WZ InAs / PET-OMAD-S (machine-learned potential) / lowest zone-centre optic mode frequency (negative when imaginary) 40.24 cm^-1 / coefficient of linear expansion at room temperature averaged over the three principal axes 6.699 ×10⁻⁶ K⁻¹ / α⊥c(300 K) 7.459 ×10⁻⁶ K⁻¹ / αc at room temperature 5.178 ×10⁻⁶ K⁻¹ / heat-capacity-weighted average of the mode Grüneisen parameters at room temperature 0.750 / constant-pressure heat capacity (Cp) at room temperature 47.86 J/(mol K); vs expt.: InAs (F-43m): linear thermal expansion coefficient 4.52 10⁻⁶/K (298 K), Grüneisen parameter 0.57 (high-temperature value, thermal expansion), heat capacity 47.8 J/(mol K) (300 K); InAs (zincblende, F-43m): linear thermal expansion coefficient 5.3 10⁻⁶/K, linear thermal expansion coefficient 4.5 10⁻⁶/K (300 K)
tetragonal TaCuGa2 (P4/mmm) / r2SCAN meta-GGA / lowest zone-centre optic mode frequency (negative when imaginary) 110.7 cm^-1 / coefficient of linear expansion at room temperature averaged over the three principal axes 10.80 ×10⁻⁶ K⁻¹ / heat-capacity-weighted average of the mode Grüneisen parameters at room temperature 1.907 / constant-pressure heat capacity (Cp) at room temperature 97.28 J/(mol K) / third-law entropy at 298.15 K 137.68 J/(mol K)
hexagonal AuAg (P-6m2) / r2SCAN meta-GGA / lowest zone-centre optic mode frequency (negative when imaginary) 57.79 cm^-1 / coefficient of linear expansion at room temperature averaged over the three principal axes 18.63 ×10⁻⁶ K⁻¹ / α⊥c(300 K) 19.99 ×10⁻⁶ K⁻¹ / αc at room temperature 15.91 ×10⁻⁶ K⁻¹ / heat-capacity-weighted average of the mode Grüneisen parameters at room temperature 3.025 / constant-pressure heat capacity (Cp) at room temperature 51.80 J/(mol K); vs expt.: Au0.5Ag0.5 (alloy, Fm-3m): linear thermal expansion coefficient 16.4 10⁻⁶/K (273 to 373 K, weighing in water at several temperatures)
Te (R-3) / r2SCAN meta-GGA / lowest zone-centre optic mode frequency (negative when imaginary) 60.77 cm^-1 / coefficient of linear expansion at room temperature averaged over the three principal axes 27.03 ×10⁻⁶ K⁻¹ / heat-capacity-weighted average of the mode Grüneisen parameters at room temperature 0.758 / constant-pressure heat capacity (Cp) at room temperature 24.96 J/(mol K) / third-law entropy at 298.15 K 50.31 J/(mol K); vs expt.: Te (P3121): linear thermal expansion coefficient 16.7 10⁻⁶/K (273 to 373 K), Grüneisen parameter 0.92 (298 K); Te (trigonal, P3121): heat capacity 25.8 J/(mol K) (298 K), standard entropy 49.7 J/(mol K) (298 K)
monoclinic VAl (P21/m) / DFT (PBEsol) / lowest zone-centre optic mode frequency (negative when imaginary) 172.0 cm^-1 / coefficient of linear expansion at room temperature averaged over the three principal axes 8.463 ×10⁻⁶ K⁻¹ / heat-capacity-weighted average of the mode Grüneisen parameters at room temperature 1.445 / constant-pressure heat capacity (Cp) at room temperature 44.88 J/(mol K) / third-law entropy at 298.15 K 45.06 J/(mol K)
TaIrGe (F-43m) / DFT (PBEsol) / lowest zone-centre optic mode frequency (negative when imaginary) 181.3 cm^-1 / coefficient of linear expansion at room temperature averaged over the three principal axes 5.280 ×10⁻⁶ K⁻¹ / heat-capacity-weighted average of the mode Grüneisen parameters at room temperature 1.553 / constant-pressure heat capacity (Cp) at room temperature 71.10 J/(mol K) / third-law entropy at 298.15 K 96.90 J/(mol K) / ⟨ε∞⟩ 18.28
Ta3Au (Cmmm) / r2SCAN meta-GGA / lowest zone-centre optic mode frequency (negative when imaginary) 43.47 cm^-1 / coefficient of linear expansion at room temperature averaged over the three principal axes 7.840 ×10⁻⁶ K⁻¹ / heat-capacity-weighted average of the mode Grüneisen parameters at room temperature 2.070 / constant-pressure heat capacity (Cp) at room temperature 100.32 J/(mol K) / third-law entropy at 298.15 K 162.48 J/(mol K)
orthorhombic La2AsSe (Pmmn) / DFT (PBEsol) / lowest zone-centre optic mode frequency (negative when imaginary) 64.57 cm^-1 / coefficient of linear expansion at room temperature averaged over the three principal axes 9.658 ×10⁻⁶ K⁻¹ / heat-capacity-weighted average of the mode Grüneisen parameters at room temperature 1.488 / constant-pressure heat capacity (Cp) at room temperature 98.88 J/(mol K) / third-law entropy at 298.15 K 157.68 J/(mol K)